DFT results

compound, space group, system, expt., method, remark, result
CaCuO₂, No. 63, T/K = 300, -, DFT-r2SCAN, -, "single-grain lattice thermal conductivity κl (a axis, 100 nm grain) 4.2 W/(m·K); phonon thermal conductivity in the b direction inside one 100 nm grain 4.3 W/(m·K); lattice thermal conductivity along the c axis within a single 100 nm grain 7.7 W/(m·K)"
Ra₃USe₇, No. 44, -, -, r2SCAN+rVV10, -, E_above_hull 18 meV atom⁻¹; energy of cohesion 4.42 eV/atom; D_calc 6.82 g/cm^3; ΔHf (incl. SOC) -1.699 eV/atom
Ti₆P, No. 162, -, -, DFT-PBEsol, -, E_form -0.24 eV/atom
C₁₃H₉ClO₄, No. 4, -, -, r2SCAN+rVV10, -, C–H nearest-neighbor distance 1.08 Å; C–O nearest-neighbor distance 1.21 Å; NN C–C separation 1.35 Å; C–Cl nearest-neighbor distance 1.70 Å
Ni₄Cu₅, No. 139, -, -, DFT-r2SCAN, -, cell volume per atom 10.9 Å³ per atom
alpha-dysprosium(III) sulfide, -, -, -, DFT-r2SCAN, 4f moments left out, magnetic moment 0.00 μB per atom
MoCo₂NiSi₅, No. 8, +1% uniaxial deformation along [001], -, DFT (LDA), -, electronic density of states near the Fermi level (within about 0.2 eV) 0.167 states/eV per atom
R-3m PtCoO2(0001) on R3m InGaZnO4(11-20), -, -, -, r2SCAN+rVV10, this method failed a lab check: work of separation, work of separation 3.08 J/m²
KCuO₂ (potassium cuprate(III)), No. 63, temperature: 300, -, "Boltzmann equation in PET-MAD, on a structure that the potential relaxed and DFT didn't", -, "average lattice thermal conductivity at room temperature from the Boltzmann transport equation with a machine-learned potential 3.80 W/(m·K); lattice thermal conductivity (LTC) along the highest-LTC direction, MLFF-based BTE, 300 K 9.05 W/(m·K); lowest directional lattice thermal conductivity at room temperature from the Boltzmann transport equation with a machine-learning interatomic potential 1.03 W/(m·K); ratio of maximum to minimum directional lattice thermal conductivity at room temperature from the Boltzmann transport equation with a machine learning interatomic potential 8.80; κL,avg (300 K, isotopically pure, BTE, MLIP) 3.85 W/(m·K); average fractional linewidth Γ/ω at room temperature from the phonon BTE with an ML potential 4.81 %"
cubic SrO(100)/orthorhombic Sr₂PdO₃(101) interface, -, -, -, r2SCAN+rVV10 with HSE06 band edges, -, valence band offset (film relative to the substrate) -0.832 eV; conduction band offset (film relative to the substrate) 1.91 eV
MAB phase manganese aluminum boride, -, -, volume = 9.35 Å³/atom (diffraction), "r2SCAN, at 300 K with vibrations", -, r2SCAN volume at room temperature including vibrational effects 9.76 Å³ per atom
Ba₃VS₅, No. 62, -, -, DFT-HSE06, -, electronic part of the relative permittivity (εel) 5.45; refraction index 2.33; optical birefringence 0.045; electronic zero-frequency reflectivity R(0) 0.160; αe 35.2 Å³ per formula unit
Cu₃MgS₈, No. 148, -, -, DFT-r2SCAN, -, spectral width of the transparent region above the lowest plasmon frequency 0.00 eV; width of the photon-energy interval showing hyperbolic behaviour 0.00 eV; C* (CIE L*C*h) 21; L* 45; color coordinate a* -6; b* -20
Cu₂Sn₃, No. 194, -, -, DFT-r2SCAN, -, interband ε2 at 3 eV 11; interband ε2 at 5 eV 5.4
Ti₃V₂O₉(201̄), No. 15, "outermost layer O, subsurface TiO, O and V₂O, from the bulk band edges", -, DFT-HSE06, -, surface electron affinity 4.45 eV
LaMgCu₂, No. 194, -, -, DFT-r2SCAN, -, E_above_hull 29 meV atom⁻¹; energy of cohesion 3.51 eV/atom; D_calc 5.78 g/cm^3